In the gas phase, boron has an ionization potential of 8.30 eV as a free atom. The measured ionization potential of promethium is 5.58 eV.